When AgH9KTc (space group P-6m2, no. 187) is calculated with r2SCAN, the cell volume per atom is 10.1 A^3/atom. We ran r2SCAN on AsP2Th2 (space group P4/nmm, no. 129) and found that its formation energy per atom is -1.45 eV per atom. When cristobalite-type germanium(IV) oxide (space group P41212, no. 92) is calculated with PBEsol (remark: doubtful), the unit-cell edge length c is 7.185 Å. Measurements on GeO2 (P41212) find a = 4.99, c = 7.06 Å (α-cristobalite type). We ran PBEsol on TiNi2Sn (space group Fm-3m) and found that its lowest zone-centre optic mode frequency (negative when imaginary) is 117.1 cm-1. We ran r2SCAN+rVV10 on Eu4Bi2O (space group I4/mmm) and found that its volumetric mass density is 8.54 g/cm³, its energy above the convex hull of competing phases is -46 meV atom⁻¹, its cohesive energy per atom is 4.23 eV per atom and its total density of states (TDOS) at E_F is 0.07 per eV per atom. When ZnIn2Se4 (space group R3m) is calculated with r2SCAN+rVV10, the total magnetic moment per atom is 0.00 μB per atom. When wurtzite AlN (space group P63mc) (+0.5% biaxial strain in the (0001) plane) is calculated with PBEsol, the Voigt–Reuss–Hill shear modulus is 118.6 GPa, the VRH-averaged elastic modulus E is 296.1 GPa, the C11 is 371.2 GPa, the C12 is 130.2 GPa and the C13 is 105.4 GPa. As measured, unstrained AlN (P63mc) has a shear modulus of 130 GPa, a Young's modulus of 345 GPa (bulk value), a C12 of 149 GPa and a C13 of 98.9 GPa (single crystal, 300 K). As measured, unstrained AlN (wurtzite, P63mc) has a C11 of 390 GPa. We ran PBE on calcite-type chromium orthoborate and found that its volumetric mass density is 4.16 g/cm³, its energy above the convex hull of competing phases is 8 meV atom⁻¹ and its cohesive energy per atom is 6.11 eV per atom. We ran LAK on AlN2Sc (space group R3m, no. 160) (+1.6% [1-100] uniaxial strain) and found that its harmonic average of the effective mass of holes over crystal directions is 2.169 m₀. We ran r2SCAN+U on yttrium nickelate (space group R-3, no. 148) and found that its formation energy per atom is -2.46 eV per atom. When Pd2Al (space group Pnma) is calculated with a learned potential, quasi-harmonic to first order, on a structure that the potential relaxed and DFT didn't, the average linear thermal expansion coefficient at 300 K (machine-learning potential) is 10.7 ppm/°C, the mean linear thermal expansion coefficient from 300 to 1000 K predicted by a machine-learning potential is 11.3 ppm/°C, the thermodynamic Grüneisen parameter at 300 K computed with a machine-learned interatomic potential is 2.07, the thermal pressure coefficient at 300 K from a machine-learning potential is 5.64 MPa/K, the linear thermal expansion coefficient along the a axis at 300 K from a machine-learning potential is 12.0 ppm/°C and the linear thermal expansion coefficient along the b axis at 300 K from a machine-learned potential is 9.6 ppm/°C. We ran r2SCAN+rVV10, from the Fermi surface on α-ThSi2-type lanthanum digermanide and found that its mean free-carrier plasma frequency ω_pl is 4.35 eV. When GaInN2 (space group R-3m, no. 166) is calculated with LAK, the m_e* is 0.27 m₀. When B2 MgAg (space group Pm-3m) (+4.5% biaxial strain in the (001) plane, other dimensions held) is calculated with PBE+D3(BJ), the lowest zone-centre optic mode frequency (negative when imaginary) is 180.8 cm-1. When KSn (space group C2/c, no. 15) is calculated with HSE06, the calculated direct band gap is 1.28 eV. We ran PW91 on rock-salt BaS (space group Fm-3m) (+1% biaxial strain in the (001) plane) (remark: doubtful) and found that its m_e* is 0.46 m₀. We ran rVV10 on germanium(II) telluride (space group F-43m, no. 216) and found that its cell volume per atom is 38.8 A^3/atom. In experiments on GeTe (Fm-3m), the volume is 27.27 Å³/atom (diffraction). We ran r2SCAN on Ca2Ni3Sn (space group P63/mmc, no. 194) and found that its total magnetic moment per atom is 0.00 μB per atom. We ran HSE06@PBE on hexagonal La2O2S (space group P-3m1) (at 8 GPa) and found that its calculated E_g (direct) is 4.995 eV. When C2NbSi (space group R3m, no. 160) is calculated with PBEsol, the lowest zone-centre optic mode frequency (negative when imaginary) is 137.1 cm-1. When BeZrN2 (space group P21/c) is calculated with r2SCAN, the cell volume per atom is 10.0 A^3/atom. We ran rev-vdW-DF2 on the (100) surface of matlockite-type BaClF (slab thickness = 11.1 Å) and found that its surface ionization potential (IP) is 6.29 eV. When Dy2Hg2Sn (space group Immm, no. 71) is calculated with r2SCAN (remark: 4f moments left out), the total magnetic moment per atom is 0.00 μB per atom. When Br5Cd3I (space group P31m, no. 157) is calculated with HSE06+D3, the cell volume per atom is 29.2 A^3/atom. We ran PBEsol on c-boron monoarsenide (12 GPa) and found that its Voigt–Reuss–Hill shear modulus is 142.6 GPa, its VRH-averaged elastic modulus E is 341.1 GPa, its C11 is 332.8 GPa, its C12 is 114.2 GPa and its C44 is 170.3 GPa. When BAs (F-43m) at ambient pressure is measured, the C11 is 291 GPa (single crystal, 295 K, picosecond interferometry) and the C44 is 173 GPa (single crystal, 295 K, picosecond interferometry). When BAs (cubic, F-43m) at ambient pressure is measured, the Young's modulus is 388 GPa (single crystal) and the C12 is 79.5 GPa (single crystal, 298 K). When BAs (zincblende, F-43m) at ambient pressure is measured, the shear modulus is 128 GPa (single crystal, averaged). When sodium monosulfide (space group Pnma, no. 62) is calculated with HSE06, the calculated direct band gap is 3.23 eV. We ran r2SCAN+rVV10 on AlCuO4Sr2 (space group Fmm2, no. 42) and found that its total magnetic moment per atom is 0.00 μB per atom. We ran HSE06 on Cs2AgAuCl6 (space group I4/mmm) and found that its calculated VBM–CBM gap is 1.80 eV. When BaCd2P2 (space group P-3m1, no. 164) (temperature: 300) is calculated with self-consistent phonons (a learned potential corrected by r2SCAN, on DFT's structure as the potential relaxed it when warm), the SCPH lowest static phonon frequency of the superlattice at 300 K with an interatomic potential corrected to the r2SCAN level is 25 cm-1, the static-limit frequency of the lowest-lying mode that doubles the unit cell, from SCPH at 300 K with a machine-learned potential corrected to the r2SCAN level is 41 cm-1, the static-limit frequency of the softest q = 0 optical phonon at 300 K from SCPH with a machine-learned force field corrected to r²SCAN is 68 cm-1, the SCPH anharmonicity parameter σ at T = 300 K with an interatomic potential corrected to the r2SCAN level is 0.25, the SCPH atomic volume at 300 K using an r2SCAN-corrected potential is 26.08 A^3/atom and the SCPH phonon free energy at 300 K using a machine-learned potential corrected to r2SCAN is -36.7 meV atom⁻¹. We ran PBEsol on Ga2Y (space group P6/mmm, no. 191) (-0.75% isotropic strain within the (11-20) plane) and found that its average v_F is 6.337 10⁵ m/s, its ħω_p (directional average) is 4.892 eV, its directionally averaged resistivity–mean free path product is 14.31 10⁻¹⁶ Ω m², its strain energy per atom is 1.204 meV atom⁻¹ and its mean in-plane stress (negative in compression) is -1.258 GPa. We ran r2SCAN on LiPd2Ti (space group Fm-3m, no. 225) and found that its total magnetic moment per atom is 0.00 μB per atom. When SiICl (space group P21/m) is calculated with r2SCAN+rVV10, the cell volume per atom is 32.4 A^3/atom.